Computed values

CaNiGeSi2 (space group I4mm)
functional: DFT-PBEsol
lowest optical phonon at the zone centre (negative if imaginary): 118.4 cm⁻¹
resistivity from phonons at 300 K (in the basal plane): 17.88 μΩ cm
resistivity from phonons at 300 K (along c): 29.35 μΩ cm
electron-phonon coupling constant λ: 0.389
electrons' mean free path at 300 K: 8.381 nm

barium bismuth oxide (Ba8Bi4O17) (space group #1), n-type conduction
functional: HSE06 + spin-orbit coupling
Seebeck coefficient at 900 K (doping 1e+18 per cm³): -615 μV/K
Seebeck coefficient at 900 K (doping 1e+19 per cm³): -417 μV/K
Seebeck coefficient at 900 K (doping 1e+20 per cm³): -222 μV/K
Seebeck coefficient at 900 K (doping 1e+21 per cm³): -36 μV/K

MoPt2 intermetallic (space group #71), -3% uniaxial strain along [010], other dimensions held
functional: DFT-HSE06
lowest optical phonon at the zone centre (negative if imaginary): 124.1 cm⁻¹

palladium gold boride (Pd3AuB) (space group #38)
functional: DFT-r2SCAN
remark: metallic, and in good metals electrons carry most of the heat
bulk over shear modulus: 6.29
longitudinal sound speed: 4.07 km/s
transverse sound speed: 1.47 km/s
mean sound speed: 1.67 km/s
Debye temperature: 206 K
minimum lattice thermal conductivity: 0.67 W/(m K)

scandium niobium oxide (ScNbO4) (space group #12)
functional: DFT-PBEsol
theoretical band gap: 3.26 eV
experiment: ScNbO4 (P2/c): optical gap = 4.8 eV (from a fit with excitons, not a Tauc plot, at room temperature, by diffuse reflectance, on a powder)

6-MnP4 (space group #2), n-type conduction
functional: r2SCAN + spin-orbit coupling
remark: The undoped crystal's own electrons and holes change the coefficient by 10 μV/K or more up to 10¹⁸ per cm³ at 600 K and up to 10²⁰ at 900 K, and the second set's often at heavier doping and lower temperature too. Those values, of which some even have their sign reversed, hang on the gap, and on giving electrons and holes the same relaxation time. r2SCAN usually makes a gap too narrow
Seebeck coefficient at 300 K (doping 1e+18 per cm³): -654 μV/K
Seebeck coefficient at 300 K (doping 1e+19 per cm³): -456 μV/K
Seebeck coefficient at 300 K (doping 1e+20 per cm³): -261 μV/K
Seebeck coefficient at 300 K (doping 1e+21 per cm³): -83 μV/K

zirconium platinum carbide (Zr3PtC) (space group #63)
functional: DFT-r2SCAN
resistivity times mean free path along worst axis: 36.6 ×10⁻¹⁶ Ω m²

TaNb6In intermetallic (space group #200)
functional: DFT-r2SCAN
volume: 18.5 Å³ per atom

Pm-3m LaPd3 (110)/Pm-3m iron rhodium (110) junction
functional: r2SCAN+rVV10
work of separation: 3.60 J/m²
shortest distance across: 2.47 Å
contact potential: -0.65 eV

sodium magnesium chromium fluoride (NaMgCrF6) (space group #163)
functional: r2SCAN+U
magnetisation: 0.31 T

potassium silver carbide (KAgC2) (space group #123), -0.75% biaxial strain in the (110) plane
functional: DFT (LDA)
remark: without LO-TO splitting
highest zone-center phonon: 2035 cm⁻¹
experiment: unstrained KAgC2 (P4/mmm): highest zone-centre phonon = 1963 cm⁻¹ (Raman)

Cs3Rb2AuBi2 intermetallic (space group #166)
functional: r2SCAN shifted to the HSE06 gap + spin-orbit coupling
theoretical onset above band gap: 0.52 eV
onset of direct absorption at 10 per μm: 1.66 eV
direct absorption at 589 nm: 24 per μm
efficiency of an ideal solar cell 0.5 μm thick by direct absorption: 16.1 %

Ac2U2O7 (space group Fd-3m)
functional: r2SCAN+U
largest spin moment within a sphere: 1.66 μB
mean spin splitting in the top 1 eV of filled states: 0.026 eV
mean spin splitting in the bottom 1 eV of empty states: 0.029 eV
best other order less best altermagnet: 0.0 meV per magnetic atom

Zr4IrGa intermetallic (space group #124)
functional: DFT-r2SCAN
formation energy: -0.61 eV per atom

tantalum boride (Ta9B8) (space group #119)
functional: DFT-r2SCAN
magnetic moment: 0.00 μB per atom

RhAgZn6 intermetallic (space group #25)
functional: DFT-r2SCAN
states at the Fermi level per eV per atom of its element (Rh 4d): 0.51
states at the Fermi level per eV per atom of its element (Ag 4d): 0.038
states at the Fermi level per eV per atom of its element (Zn 3d): 0.006

MnCo intermetallic (space group #221), +2.4% biaxial strain in the (110) plane
functional: optB88-vdW
density of states within about 0.2 eV of the Fermi level: 0.912 states/eV per atom
mean Fermi velocity: 3.199 10⁵ m/s
spin polarisation near the Fermi level: 80.39 %
largest spin moment on one atom: 2.849 μB
energy relative to the unstrained cell: 14.16 meV/atom
mean in-plane stress, positive in tension: 7.913 GPa

Heusler ScPd2In(111) surface (space group #225), top layer Sc, then Pd
functional: DFT-r2SCAN
work function: 2.79 eV

zinc manganese iron oxide (Zn3MnFe8O16) (space group #115), at 600 K
functional: r2SCAN+U
lattice thermal conductivity (a): 8.2 W/(m K)
lattice thermal conductivity (b): 8.2 W/(m K)
lattice thermal conductivity (c): 8.2 W/(m K)

FeRu4Al3 intermetallic (space group #123)
functional: DFT (LDA)
twist of the spin spiral, by the generalised Bloch theorem: 0 ° per nm

ZrCoGe (space group Pnma)
functional: DFT-r2SCAN
magnetic moment: 0.00 μB per atom

Co2IrSn intermetallic (space group #139)
functional: DFT-r2SCAN
volume: 14.0 Å³ per atom

Be1 Cd1 S1 Se1 (space group #156), neutral sulfur interstitial (S(i)), 36-atom cell
functional: DFT-HSE06
theoretical widest gap near the Fermi level: 2.103 eV
theoretical gap between filled and empty levels: 2.103 eV

barium lanthanum tungsten arsenide (Ba3LaWAs5) (space group #2)
functional: DFT-r2SCAN
volume: 32.9 Å³ per atom

SrMg3Zn intermetallic (space group #11)
functional: DFT-r2SCAN
electrons per atom (filled shells, Zn 3d): 10
band centre from the Fermi level (filled shells, Zn 3d): -7.36 eV

Rb2PbO2 (space group P-1)
functional: r2SCAN+rVV10
nearest neighbours (Pb–O): 2.11 Å
nearest neighbours (Rb–O): 2.77 Å

palladium copper antimonide (PdCu3Sb2) (space group #99)
functional: DFT-r2SCAN
magnetic moment: 0.00 μB per atom

HfSiC2 (space group P63mc), on the lattice of TiSiC2
functional: EV93
theoretical band gap: 1.01 eV

scandium sulfide (Sc3S4) (space group #2), oxygen incorporated on the sulfur sublattice (OS) (5-fold site), 1 in 16
functional: DFT-r2SCAN
substitution energy: -1.10 eV

amorphous Zr60Bi40 oxide
functional: r2SCAN+rVV10
remark: a learned potential made the glass; this method failed its lab check; its conductivities tend to be low
Allen-Feldman thermal conductivity (100 K): 0.347 W/(m K)
Allen-Feldman thermal conductivity (150 K): 0.491 W/(m K)
Allen-Feldman thermal conductivity (200 K): 0.595 W/(m K)
Allen-Feldman thermal conductivity (250 K): 0.667 W/(m K)
Allen-Feldman thermal conductivity (400 K): 0.778 W/(m K)
Allen-Feldman thermal conductivity (500 K): 0.810 W/(m K)

Ba2Bi2O7 (space group Imma), electrons
functional: HSE06 + spin-orbit coupling
Seebeck coefficient at 600 K (doping 1e+18 per cm³): -443 μV/K
Seebeck coefficient at 600 K (doping 1e+19 per cm³): -250 μV/K
Seebeck coefficient at 600 K (doping 1e+20 per cm³): -92 μV/K

BaMg2PdAl intermetallic (space group #123)
functional: DFT-r2SCAN
interband ε2 (0.5 eV): 17
interband ε2 (0.75 eV): 20
interband ε2 (1 eV): 18
interband ε2 (1.25 eV): 14
interband ε2 (1.5 eV): 13
interband ε2 (2 eV): 17